DFT results

melt-quenched amorphous (Ta2O5)0.333(TiO2)0.4(PbO)0.267; r²SCAN+rVV10 (remark: a learned potential made the glass); electronic dielectric constant: 4.78; static dielectric constant: 28.5
Pd4Pt3Zn (space group No. 12); r2SCAN; mean Bader basin volume (Pd): 14.5 Å³; mean Bader basin volume (Pt): 16.7 Å³; mean Bader basin volume (Zn): 10.7 Å³
MgFeCrO4 (space group No. 74); r²SCAN+U; bulk modulus: 180 GPa
melt-quenched amorphous In17As26Se57; r²SCAN+rVV10 (remark: a learned potential made the glass; its conductivities tend to be high); Cahill-Pohl minimum thermal conductivity at 300 K: 0.30 W/(m K); Cahill-Pohl minimum thermal conductivity at high temperature: 0.31 W/(m K); longitudinal speed of sound: 2.49 km/s; transverse speed of sound: 1.33 km/s
Mo2Cr3C2 (space group No. 12); r2SCAN; hydrostatic bulk modulus: 278 GPa
BaRu2Ge2 (space group No. 70); r2SCAN; resistivity rise at 300 K: 0.36 % per K; resistivity at 77 K: 12 μΩ cm; resistivity of 8nm wire along best of three axes at 300 K: 89 μΩ cm; current weighted mean free path at 300 K: 8.7 nm; Drude lifetime at 300 K: 25 fs; electronic thermal conductivity by Wiedemann Franz at 300 K: 10 W/(m K)
K3Cu2FeF9 (space group No. 164); r²SCAN+U; nearest neighbours (Fe–F): 1.99 Å; nearest neighbours (Cu–F): 2.01 Å; nearest neighbours (K–F): 2.81 Å
α-lithium iridate; revPBE; lattice constant a: 5.383 Å; lattice constant b: 8.557 Å; lattice constant c: 5.292 Å; cell angle β: 110.77 degrees [experiment: a = 5.17, b = 8.937, c = 5.123 Å (powder XRD, on the paper's own axes)]
Zn6HfO8 (space group No. 225); SevenNet-l3i5 (machine-learned potential); shear modulus (Hill average): 45.18 GPa; Young's modulus (Hill average): 122.3 GPa; elastic constant C11: 178.0 GPa; elastic constant C12: 119.5 GPa; elastic constant C44: 60.48 GPa; Poisson's ratio (Hill average): 0.353
P-6m2 TaN(10-10) on Pnma TiSi(110); r²SCAN+rVV10; work of separation: 2.18 J/m²; shortest distance across: 1.76 Å; contact potential: 1.03 eV
TiWB2 (space group No. 109); r2SCAN; formation energy: -0.81 eV per atom
Y2Pd2O7 (space group No. 227); r2SCAN; theoretical band gap: 1.33 eV
P2Te2O9 (space group No. 9); r2SCAN; hole Frohlich coupling: 5.23; hole polaron binding: 384 meV; mean longitudinal polar phonon: 68 meV
C22H16N2O8 (space group No. 2); r²SCAN+rVV10; mean Bader charge (C): 0.40 e; mean Bader charge (H): 0.26 e; mean Bader charge (O): -1.25 e; mean Bader charge (N): -1.38 e
CaCuAs (space group No. 194), interstitial H atom; DD-RSH-CAM; transition level above valence band (0/-1): 0.00 eV; transition level below conduction band (0/-1): 0.62 eV
KCr3F9 (space group Amm2); r²SCAN+U; nearest neighbours (Cr–F): 1.93 Å; nearest neighbours (K–F): 2.77 Å
BaCO3 (barium carbonate) (space group No. 59), K-for-Ba substitution, at the chemical potential limit most favorable to the defect; r²SCAN with HSE06 band edges (remark: further charges may be stable); formation energy with Fermi level at valence band top (charge 0): 0.75 eV; formation energy with Fermi level at valence band top (charge -1): 2.01 eV
Ba4Nb2WO12 (space group R3m); an optimally tuned hybrid (PBE-based, with a spin-orbit correction); theoretical excess of the least direct gap over the band gap, by the optimally tuned hybrid: 0.00 eV
MoCoP (space group Pnma); r2SCAN (remark: metallic, and in good metals electrons carry most of the heat); bulk over shear modulus: 2.02; longitudinal sound speed: 7.15 km/s; transverse sound speed: 3.90 km/s; mean sound speed: 4.35 km/s; Debye temperature: 567 K; minimum lattice thermal conductivity: 1.6 W/(m K)
Tl2Pt2O7 (space group Fd-3m); r2SCAN; electrons per atom (filled shells, O 2p): 4.9; band centre from the valence band top (filled shells, O 2p): -3.67 eV
Mg2Cd2HgSeTe4 (space group Cm), -3% biaxial strain in the (010) plane; PET-MAD-S 1.6+D3(BJ) (machine-learned potential); lowest optical phonon at the zone centre (negative if imaginary): 22.16 cm⁻¹
MgCoIrAl (space group No. 216); r2SCAN; bulk modulus: 149 GPa
CuSiO3·H2O (space group R-3); r²SCAN+U; energy above hull: 7 meV/atom; density: 3.30 g/cm³ [experiment: density = 3.3 g/cm³ (dioptase, natural mineral, specific gravity)]
Pu2BrCl5 (space group Pm); r²SCAN+U; sizes of spin moments (with spin-orbit coupling, Pu): 4.63 μB; net spin moment (with spin-orbit coupling): 9.68 μB per formula unit
α-molybdenum diboride; rev-vdW-DF2; elastic Debye temperature: 764.7 K [experiment: MoB2 (phase not stated): Debye temperature = 534 K (calorimetric, low-temperature heat capacity)]
IrN2 (iridium pernitride) (space group No. 14), at 600 kelvin; r2SCAN; cubic forces at classical thermal displacements percent of harmonic: 12; four phonon percent of heat carrying phonons scattering: 4; tunnelling percent of conductivity: 0.00
Rb4AgCl6 (space group No. 128); r²SCAN+rVV10; net magnetic moment: 0.00 μB per atom
Mg3SeO6 (space group No. 148); r2SCAN; bulk over shear modulus: 1.65; longitudinal sound speed: 8.11 km/s; transverse sound speed: 4.70 km/s; mean sound speed: 5.21 km/s; Debye temperature: 716 K; minimum lattice thermal conductivity: 2.1 W/(m K)
RbLiHfSe3 (space group No. 63); r²SCAN+rVV10; mean Bader basin volume (Rb): 27.0 Å³; mean Bader basin volume (Li): 3.2 Å³; mean Bader basin volume (Hf): 13.5 Å³; mean Bader basin volume (Se): 35.6 Å³
Ba3Rh4Ga4 (space group I-43m); r2SCAN; colour CIELAB (L*): 71; colour CIELAB (a*): 13; colour CIELAB (b*): -5; colour CIELAB (C*): 14
ErSi/AlN(000-1) contact; r2SCAN; interface energy: 1.95 J/m²
Fm-3m RbH(110) on P21/c Ca3WO6(001); r²SCAN+rVV10; work of separation: 0.888 J/m²; shortest distance across: 1.87 Å; interface dipole: -1.12 eV